First-principles data

With r2SCAN+rVV10, we obtain for C12H14BiBr5N2 [P21] a volume of 13.9 Å³/atom. When it is measured, the volume is 14.14 Å³/atom (293 K, diffraction).
Calculations on Ni2La3S6 [I4/mmm, no. 139] (-2.4% equibiaxial strain in (001)) with r2SCAN meta-GGA yield a volume of 21.2 Å³/atom.
Calculations on Hf2Ir2CoNiAl2 [P-4m2] (+1% uniaxial strain along [100]) with SevenNet-l3i5 (machine-learned potential) yield a volume of 15.0 Å³/atom.
Calculations on Rb4NaPa3Te8 [R-3m] with r2SCAN+rVV10 yield a volume of 38.3 Å³/atom.
Calculations on Ba2SiSe3S [P21/m] with r2SCAN+rVV10 yield a volume of 29.3 Å³/atom.
Calculations on W3VSi2C6 [P3m1] with r2SCAN meta-GGA yield a volume of 11.8 Å³/atom.
Calculations on Zr4MgN6 [C2, no. 5] with HSE06 hybrid DFT yield a volume of 12.7 Å³/atom.
Calculations on Fe5Si3 [Im-3m, no. 229] with r2SCAN meta-GGA yield a volume of 10.4 Å³/atom. When Fe5Si3 (P63/mcm) is measured, the volume is 11.58 Å³/atom (diffraction).
With r2SCAN meta-GGA, we obtain for SnRhYb [P-62m, no. 189] a volume of 20.8 Å³/atom. In experiments on it, the volume is 20.01 Å³/atom (diffraction).
Calculations on A15 PtNb3 with DFT (PBEsol) yield a volume of 16.9 Å³/atom. In the lab, it shows a volume of 16.96 Å³/atom (diffraction).
With HSE06+D3, we obtain for GaSBr [P3m1] a volume of 24.4 Å³/atom.
With r2SCAN+SOC, we obtain for Cu2TaZr3Hf2 [I4mm, no. 107] a volume of 19.3 Å³/atom.